Ba2CoSi2O7 [C2/c], at 600 K by r2SCAN+U → lattice thermal conductivity (a) 1.9 W/(m K), lattice thermal conductivity (b) 1.4 W/(m K), lattice thermal conductivity (c) 1.9 W/(m K)
rock-salt strontium selenide(110) surface [Fm-3m], top layer SrSe, then SrSe, from the bulk band edges by HSE06 → surface electron affinity 2.0 eV [observed: SrSe (Fm-3m): surface electron affinity = 1.77 eV (temperature dependence of conductivity and thermionic emission)]
TaNi4Pd [F-43m] by r2SCAN → colour CIELAB (L*) 81, colour CIELAB (a*) 6, colour CIELAB (b*) 3, colour CIELAB (C*) 6
CaLaNi2P2 [P-3m1] by r2SCAN → elastic constant (C11) 193 GPa, elastic constant (C12) 80.1 GPa, elastic constant (C13) 60.5 GPa, elastic constant (C33) 137 GPa, elastic constant (C44) 49.3 GPa, elastic constant (C14) -8.9 GPa
La8NiCu2 [C2/m] by r2SCAN → unscreened plasma energy of free electrons 2.43 eV, least unscreened plasma energy over polarisations 1.86 eV, lowest plasmon 10.68 eV, plasmonic quality −ε1/ε2 at 633 nm 0.44, sunlight absorbed by an opaque piece 34 %, daylight through a 10 nm film 21 %
SrPb2SnCl8 [Pmmm] by r2SCAN+rVV10 shifted to the HSE06 gap → refractive index at 589 nm (along a) 2.09, refractive index at 589 nm (along b) 2.10, refractive index at 589 nm (along c) 2.10
AgAu2Zn2 [C2/m] by r2SCAN → interband ε2 (0.5 eV) 30, interband ε2 (0.75 eV) 43, interband ε2 (1 eV) 38, interband ε2 (1.25 eV) 27, interband ε2 (1.5 eV) 15, interband ε2 (2 eV) 9.7
Mg3RhAg2 [P-3m1] by r2SCAN → colour CIELAB (L*) 82, colour CIELAB (a*) 6, colour CIELAB (b*) -1, colour CIELAB (C*) 6
PrPd2As2 [I4/mmm] by r2SCAN → resistivity rise at 300 K 0.34 % per K, resistivity at 77 K 7.0 μΩ cm, resistivity of 8nm wire along best of three axes at 300 K 38 μΩ cm, current weighted mean free path at 300 K 5.5 nm, Drude lifetime at 300 K 7.3 fs, electronic thermal conductivity by Wiedemann Franz at 300 K 22 W/(m K)
CaZn2In [Pmma] by r2SCAN → reflectance (450 nm) 65 %, reflectance (550 nm) 67 %, reflectance (633 nm) 66 %, reflectance (650 nm) 66 %
La2Ga3Si2 [C2/m] by r2SCAN → electrons per atom (filled shells, La 5d) 2.4, band centre from the Fermi level (filled shells, La 5d) -2.33 eV, electrons per atom (filled shells, La 4f) 0.2, band centre from the Fermi level (filled shells, La 4f) -1.72 eV, electrons per atom (filled shells, Ga 4s) 1.2, band centre from the Fermi level (filled shells, Ga 4s) -5.64 eV
TlNi2S2 [I4/mmm] by r2SCAN → rms displacement at 298 K (Tl, c) 0.192 Å, rms displacement at 298 K (Tl, perpendicular to c) 0.184 Å, rms displacement at 298 K (Ni, c) 0.161 Å, rms displacement at 298 K (Ni, perpendicular to c) 0.094 Å, rms displacement at 298 K (S, c) 0.123 Å, rms displacement at 298 K (S, perpendicular to c) 0.113 Å
Ag2B2Se3S [C2], electrons as charge carriers by HSE06 with spin–orbit coupling → highest power factor over relaxation time (with a coefficient of at least 100 microvolt per K, 300 K) 2.3 ×10¹⁰ W/(m K² s), highest power factor over relaxation time (with a coefficient of at least 100 microvolt per K, 600 K) 6.7 ×10¹⁰ W/(m K² s)
Sr6Te3SeS2 [C2/m], p-type conduction by HSE06 with spin–orbit coupling → Seebeck coefficient at 900 K (doping 1e+18 per cm³) 584 μV/K, Seebeck coefficient at 900 K (doping 1e+19 per cm³) 388 μV/K, Seebeck coefficient at 900 K (doping 1e+20 per cm³) 208 μV/K, Seebeck coefficient at 900 K (doping 1e+21 per cm³) 90 μV/K
SrYF5 [C2/c], La dopant on a Sr site (LaSr), at the allowed chemical potentials that minimize its formation energy by r2SCAN with HSE06 band edges → formation energy with Fermi level at valence band top (charge +1) -7.37 eV, formation energy with Fermi level at valence band top (charge 0) 0.89 eV, formation energy with Fermi level at valence band top (charge -1) 9.61 eV
half-Heusler LiCdP, using the r²SCAN-relaxed structure by DD-r2SCANH with spin-orbit coupling → calculated least direct gap 1.59 eV [observed: band gap = 1.3 eV (half-Heusler)]
Ba3SnO(011) surface [Imma], top layer Ba, then O by r2SCAN+rVV10 → work function 2.0 eV
copper(III) fluoride (CuF3) [P6322], temperature: 600 K by r2SCAN → lattice thermal conductivity within one 100 nm grain (a) 4.4 W/(m K), lattice thermal conductivity within one 100 nm grain (b) 4.4 W/(m K), lattice thermal conductivity within one 100 nm grain (c) 7.8 W/(m K)
Mn2Pt9Al [P4/mmm] by r2SCAN → quadrupole coupling size (Al) 0.714 MHz, highest NQR line (Al) 0.214 MHz
stannite-type Ag2FeSnS4 by r2SCAN and PBEsol+U → elastic constant (C11) 73.0 GPa, elastic constant (C12) 56.4 GPa, elastic constant (C13) 53.1 GPa, elastic constant (C33) 80.4 GPa, elastic constant (C44) 21.1 GPa, elastic constant (C66) 30.3 GPa
Ta3Br7 [Cmce] by HSE06 → calculated least direct gap 1.73 eV, calculated band gap with spin-orbit coupling 1.65 eV, calculated least direct gap with spin-orbit coupling 1.67 eV
Ti4Ta2In3C3 [C2/c] by r2SCAN → mean Bader charge (Ti) 1.47 e, mean Bader charge (Ta) 1.31 e, mean Bader charge (In) -0.74 e, mean Bader charge (C) -2.10 e
Pb4SnSe3Te2 [R3m] by optB88-vdW (remark: doubtful: it includes the strain energy of another functional's geometry) → formation energy -0.5 eV/atom
LaHf3N4 [R-3m] by r2SCAN → density 11.73 g/cm³, energy above competing phases 21 meV/atom, cohesive energy 7.11 eV/atom, states at Fermi level 0.25 per eV per atom